Simulation summary

formula & symmetry & case & functional & remark & result & experiment \\
\hline
MgZnSSe & P2/m & - & DFT-PBEsol & - & E$_{form}$ -0.91 eV/atom & - \\
CoAg$_{5}$ & Cmmm & - & PET-OMat-S (machine-learned potential) & not the ground state & Voigt–Reuss–Hill shear modulus 24.82 GPa; E$_{VRH}$ 68.70 GPa; Poisson's ratio from the Hill-averaged bulk and shear moduli 0.384; speed of sound (longitudinal, polycrystalline) 3.659 km/s; v$_{t}$ (polycrystal) 1.588 km/s; Θ$_{D}$ (elastic) 208.4 K & - \\
TiPt$_{6}$Cu$_{5}$ & Cmmm & - & DFT (r2SCAN) & - & zz component of the Ti electric-field-gradient tensor in its principal axis system -2.17 ×10²¹ V/m²; asymmetry parameter of the electric field gradient at Ti 0.61; size of the Ti NMR quadrupolar coupling C$_{Q}$ 13.0 MHz; highest-frequency Ti NQR line 2.67 MHz & - \\
AgIn2AsS2 & I-4m2 & (100) surface, ending in AgIn2AsS2 over AgIn2AsS2 & r²SCAN+rVV10 & - & theoretical surface band gap 0.00 eV & - \\
IrCo5Al2 & Amm2 & - & MACE-MPA-0 (machine-learned potential) & - & V/N 12.1 Å³ per atom & - \\
La3PN5 & I4/mcm & - & DFT (r2SCAN) & - & D$_{calc}$ 6.61 g/cm^3 & - \\
SnB$_{4}$O$_{7}$ & Pmn2$_{1}$ & holes & HSE06 with spin–orbit coupling & - & 600 K Seebeck coefficient when doped to 1e+18 carriers per cubic centimeter 663 μV/K; 600 K Seebeck coefficient when doped to 1e+19 carriers per cubic centimeter 466 μV/K; 600 K Seebeck coefficient when doped to 1e+20 carriers per cubic centimeter 274 μV/K; 600 K Seebeck coefficient when doped to 1e+21 carriers per cubic centimeter 123 μV/K & - \\
CdMgZnSSe$_{2}$ & Cc & uniaxial [010] strain of -1.5% & DD-r²SCANH & - & theoretical direct gap E$_{g}$,dir 3.301 eV & - \\
In$_{3}$Ga$_{2}$PSb$_{4}$ & R3m & $\mathrm{Te_{Sb}}$ defect (site 2 of 4), 1 in every 16 substituted & HSE12 & - & density of states N(E) averaged over approximately E$_{F}$ ± 0.4 eV 0.075 states/eV per atom & - \\
Cu$_{2}$CdSnTe$_{4}$ & I$\bar{4}$2m & - & DFT (LDA) & - & lowest zone-centre optic mode frequency (negative when imaginary) 44.65 1/cm & - \\
AlB2-type UB$_{2}$ & - & - & DFT (r2SCAN) & - & V/N 11.1 Å³ per atom & volume 11.28 Å³/atom (diffraction) \\
Mg$_{3}$WN$_{4}$ & Pmn2$_{1}$ & - & DFT (r2SCAN) & - & maximum thickness-mode coupling k_t² for longitudinal bulk acoustic waves 10.9 %; highest longitudinal piezoelectric charge constant 14.3 pC/N; largest e$_{33}$ over all crystal orientations 1.32 C m⁻²; largest thin-film transverse piezoelectric coefficient e31,f 1.26 C m⁻²; maximum longitudinal piezoelectric voltage coefficient 127.6 mV m/N; largest ratio of the squared effective piezoelectric coefficient e$_{31}$,f to the absolute permittivity 16.1 GPa & - \\
TiZnSn & Amm2 & - & DFT (r2SCAN) & - & C44 49.3 GPa; C55 58.8 GPa; C66 68.1 GPa & - \\
Ra$_{2}$TiTaO$_{6}$ & I4/mmm & - & r²SCAN+U & - & Ta–O nearest-neighbor distance 2.00 Å; Ti–O nearest-neighbor distance 2.01 Å; Ra–O nearest-neighbor distance 2.91 Å & - \\
layered double perovskite Cs$_{4}$CdSb$_{2}$Cl$_{12}$ & - & - & r²SCAN+rVV10 & - & m$_{e}$* in the ab plane 0.60 m0; effective mass of electrons along the crystallographic c axis 0.49 m0 & - \\
Sc$_{2}$Se$_{2}$Te & Immm & biaxial ε$_{∥}$ = -0.5%, (001) plane & SCAN+rVV10 & - & conduction-band effective mass 0.54 m0 & - \\
NiPd3Si4 & P21/m & (001) surface, ending in Si over Pd, Pd, Si, Si and Ni & DFT (r2SCAN) & - & γ$_{surf}$ 1.63 J/m² & - \\
CrIr & P4/mmm & - & DFT-PBEsol & - & V/N 12.7 Å³ per atom & - \\
Li3Ce2HfS6 & C2/m & - & hybrid DFT (HSE06) & - & theoretical energy gap 0.00 eV & - \\
YRh4B4 & P42/nmc & - & DFT (r2SCAN) & - & avg. Bader charge (Y) 1.85 e; avg. Bader charge (Rh) -0.35 e; avg. Bader charge (B) -0.12 e & - \\
SrPbSi & Pnma & - & DFT (LDA) & - & density of states N(E) averaged over approximately E$_{F}$ ± 0.4 eV 0.543 states/eV per atom & - \\
Au(111)/YN(100) interface & - & - & r²SCAN+rVV10 & this method failed a lab check: work of separation & work of separation 1.41 J/m² & - \\
Cu$_{2}$GaAlSe$_{4}$ & I$\bar{4}$ & (110)-oriented surface, terminated by CuGaSe$_{2}$ over CuAlSe$_{2}$ and, on the other side, terminated by CuAlSe$_{2}$ over CuGaSe$_{2}$ & DFT (r2SCAN) & - & mean surface energy γ 0.45 J/m²; mean tensile surface stress averaged over in-plane directions 0.5 N/m & - \\
Zr$_{2}$OsPdSb$_{2}$ & I$\bar{4}$2d & - & DFT (r2SCAN) & - & size of the Sb NMR quadrupolar coupling C$_{Q}$ 40.3 MHz; highest-frequency Sb NQR line 10.9 MHz & - \\